Computed values

Calculations on Mg2ScTi3S8 (R-3m) with hybrid DFT (HSE06) yield a highest Ti on-site moment magnitude within atom-centered spheres of 0.82 μB.
With hybrid DFT (HSE06), we obtain for SrAg7F12 (Cm) a highest Ag on-site moment magnitude within atom-centered spheres of 0.58 μB and a highest F on-site moment magnitude within atom-centered spheres of 0.12 μB.
With hybrid DFT (HSE06), we obtain for AlTiW2O8 (P-1) a highest W on-site moment magnitude within atom-centered spheres of 0.77 μB.
Calculations on NaCu2SnF8 (Cmmm) with hybrid DFT (HSE06) yield a highest Cu on-site moment magnitude within atom-centered spheres of 0.43 μB.
With hybrid DFT (HSE06), we obtain for NH4Fe(HPO3)2 (P63mc) a highest Fe on-site moment magnitude within atom-centered spheres of 4.12 μB.
Calculations on Y2CoGeO6 (P21/c) with hybrid DFT (HSE06) yield a highest Co on-site moment magnitude within atom-centered spheres of 2.62 μB.
With hybrid DFT (HSE06), we obtain for KSrCoBr5 (C2/c) a highest Co on-site moment magnitude within atom-centered spheres of 2.63 μB.
With hybrid DFT (HSE06), we obtain for Bi2RhS4 (C2/m) a highest Rh on-site moment magnitude within atom-centered spheres of 0.55 μB.
With hybrid DFT (HSE06), we obtain for NaCr(SO4)2 (C2/m) a highest Cr on-site moment magnitude within atom-centered spheres of 2.45 μB.
With hybrid DFT (HSE06), we obtain for RaNbF6 (C2/m) a highest Nb on-site moment magnitude within atom-centered spheres of 0.49 μB.
Calculations on Ca2MnRhO6 (P21/m) with hybrid DFT (HSE06) yield a highest Mn on-site moment magnitude within atom-centered spheres of 2.70 μB, a highest Rh on-site moment magnitude within atom-centered spheres of 0.54 μB and a highest O on-site moment magnitude within atom-centered spheres of 0.11 μB.
With hybrid DFT (HSE06), we obtain for SrNi2TeO6 (R3) a highest Ni on-site moment magnitude within atom-centered spheres of 1.71 μB.
With hybrid DFT (HSE06), we obtain for Li4PaO5 (I4/m) a highest O on-site moment magnitude within atom-centered spheres of 0.20 μB.
With hybrid DFT (HSE06), we obtain for Ni2Fe3P6TeO24 (R3) a highest Fe on-site moment magnitude within atom-centered spheres of 4.06 μB, a highest Ni on-site moment magnitude within atom-centered spheres of 1.77 μB, a highest O on-site moment magnitude within atom-centered spheres of 0.14 μB and a highest Te on-site moment magnitude within atom-centered spheres of 0.13 μB.
With hybrid DFT (HSE06), we obtain for Fe3OF5 (P21) a highest Fe on-site moment magnitude within atom-centered spheres of 3.85 μB and a highest O on-site moment magnitude within atom-centered spheres of 0.18 μB.
With hybrid DFT (HSE06), we obtain for Sr2CoPtO6 (P-1) a highest Co on-site moment magnitude within atom-centered spheres of 3.02 μB, a highest Pt on-site moment magnitude within atom-centered spheres of 0.45 μB and a highest O on-site moment magnitude within atom-centered spheres of 0.21 μB.
With hybrid DFT (HSE06), we obtain for CsTlRhF6 (P312) a highest Rh on-site moment magnitude within atom-centered spheres of 0.58 μB.
With hybrid DFT (HSE06), we obtain for Na2Cu2F5 (C2/m) a highest Cu on-site moment magnitude within atom-centered spheres of 0.42 μB.
Calculations on ferberite (FeWO4) (P2/c) with hybrid DFT (HSE06) yield a highest Fe on-site moment magnitude within atom-centered spheres of 3.46 μB. When FeWO4 (P2/c) is measured, the ordered moment is 4.75 μB (for Fe, at 30 K, by neutron diffraction, on a powder).
With hybrid DFT (HSE06), we obtain for RbScBr3 (P63/mmc) a highest Sc on-site moment magnitude within atom-centered spheres of 0.49 μB.
Calculations on anapaite (Ca2Fe(PO4)2·4H2O) with hybrid DFT (HSE06) yield a highest Fe on-site moment magnitude within atom-centered spheres of 3.45 μB.
Calculations on CsAg2MoCl8 (P-1) with hybrid DFT (HSE06) yield a highest Mo on-site moment magnitude within atom-centered spheres of 1.32 μB, a highest Cl on-site moment magnitude within atom-centered spheres of 0.21 μB and a highest Ag on-site moment magnitude within atom-centered spheres of 0.16 μB.
With hybrid DFT (HSE06), we obtain for K2Be2F7 (C2/m) a highest F on-site moment magnitude within atom-centered spheres of 0.23 μB.
With hybrid DFT (HSE06), we obtain for RbLiSbCl6 (P312) a highest Sb on-site moment magnitude within atom-centered spheres of 0.19 μB and a highest Cl on-site moment magnitude within atom-centered spheres of 0.11 μB.
Calculations on Fe5O3F7 (C2) with hybrid DFT (HSE06) yield a highest Fe on-site moment magnitude within atom-centered spheres of 4.04 μB and a highest O on-site moment magnitude within atom-centered spheres of 0.27 μB.
With hybrid DFT (HSE06), we obtain for CrTiF6 (C2/m) a highest Cr on-site moment magnitude within atom-centered spheres of 2.45 μB and a highest Ti on-site moment magnitude within atom-centered spheres of 0.72 μB.
With hybrid DFT (HSE06), we obtain for LaFe3(BO3)4 (R32) a highest Fe on-site moment magnitude within atom-centered spheres of 4.07 μB.
With hybrid DFT (HSE06), we obtain for RbMn2Cl5 (Cmcm) a highest Mn on-site moment magnitude within atom-centered spheres of 4.46 μB.
Calculations on CuSb6O8(SO4)2 (P-1) with hybrid DFT (HSE06) yield a highest Cu on-site moment magnitude within atom-centered spheres of 0.75 μB.
Calculations on BiSc6O12 (R-3) with hybrid DFT (HSE06) yield a highest O on-site moment magnitude within atom-centered spheres of 0.12 μB.
With hybrid DFT (HSE06), we obtain for CuPdCl4 (P-1) a highest Cu on-site moment magnitude within atom-centered spheres of 0.66 μB.
Calculations on Fr2NaVCl6 (Fm-3m) with hybrid DFT (HSE06) yield a highest V on-site moment magnitude within atom-centered spheres of 1.76 μB.